## FeS in P-6m2, #187, at 3 GPa
DFT (PBEsol) results
remark: not the ground state
density of states within about 0.2 eV of the Fermi energy: 0.969 states/eV per atom
average vF: 2.857 10⁵ m/s
spin polarization near the Fermi level: -25.88 %
highest spin moment of any atom: 1.972 μB
orbital magnetic moment μL of the most magnetic species: 0.038 μB
measured: FeS (P-62c) at ambient pressure: ordered moment 3.21 μB (for Fe)

## Mg3Cu2In2 in R-3m
hybrid DFT (HSE06) results
density of states within about 0.2 eV of the Fermi energy: 0.253 states/eV per atom
Hill shear modulus: 22.68 GPa
E_VRH: 59.91 GPa
second-order elastic constant C11: 108.3 GPa
second-order elastic constant C12: 64.47 GPa
second-order elastic constant C13: 22.43 GPa

## FeMn3Ti4 in P4/mmm, #123, +2% biaxial strain in the (100) plane
DFT (PBEsol) results
density of states within about 0.2 eV of the Fermi energy: 0.951 states/eV per atom
strain energy Es: 11.44 meV per atom
⟨σ∥⟩ (tension positive): 7.422 GPa

## Hf2N in P-3m1, #164
OFR2 results
density of states within about 0.2 eV of the Fermi energy: 0.748 states/eV per atom
average vF: 3.195 10⁵ m/s

## Cu3AuCa4 in Pmm2, #25
DFT (PBEsol) results
density of states within about 0.2 eV of the Fermi energy: 0.556 states/eV per atom

## CuRu3Ti4 in Pmmm, #47
DFT (PBEsol) results
density of states within about 0.2 eV of the Fermi energy: 0.625 states/eV per atom
Hill shear modulus: 74.11 GPa
E_VRH: 198.7 GPa
Hill-averaged Poisson ratio: 0.341
speed of sound (longitudinal, polycrystalline): 6.105 km s⁻¹
transverse acoustic velocity vT in polycrystalline form: 3.002 km s⁻¹

## Ge2Ga2Te5 in P-3m1, #164, -1% biaxial strain in the (0001) plane
DFT-LDA results
density of states within about 0.2 eV of the Fermi energy: 0.370 states/eV per atom

## TlMoCl6 in Fm-3m, #225
DFT (PBEsol) results
density of states within about 0.2 eV of the Fermi energy: 0.949 states/eV per atom
spin polarization near the Fermi level: 99.80 %
highest spin moment of any atom: 0.779 μB